crystal	space group	case	measured	functional	remark	V/N [Å³/atom]
LaW4Mo2N9	#38	-	-	DFT-r2SCAN	-	12.1
C14H26Cl8Cu2N4O2	#2	-	-	r2SCAN+rVV10	-	10.9
lithium orthotantalate	#13	-	Li3TaO4 (C2/c): volume = 9.43 Å³/atom (293 K, diffraction)	DFT-HSE06	-	9.3
NaCl-type zinc(II) selenide	-	-	ZnSe (F-43m): volume = 22.55 Å³/atom (diffraction)	MACE-MPA-0 (machine-learned potential)	-	19.2
V2MoO5	#12	-	-	r2SCAN+U	-	11.5
Cr3FeAl4	#123	-	-	r2SCAN+rVV10	not the ground state	13.5
SrNi5P2	R-3m	-	-	DFT-r2SCAN	-	13.9
YSc3Ag4	#229	-	-	DFT-PBEsol	-	20.3
B2 LuZn	-	-	volume = 21.27 Å³/atom (diffraction)	DFT-r2SCAN	-	20.7
GeMoO4	#113	-	-	DFT-r2SCAN	-	10.3
LiMn2(PO4)2	#4	-	-	r2SCAN+U	-	11.2
BiScGeO5	#15	-	-	DFT-r2SCAN	-	13.3
Ti6Si2B	#189	-	volume = 14.86 Å³/atom (diffraction)	DFT-r2SCAN	-	14.6
C6H12Se2	#2	at a pressure of 1.5 GPa	-	r2SCAN+D3(BJ)-ATM	-	9.3
Ge4SPoTe2	#42	-	-	DFT-r2SCAN	-	27.2
Ta3AsS3	#176	-	-	DFT-r2SCAN	-	19.9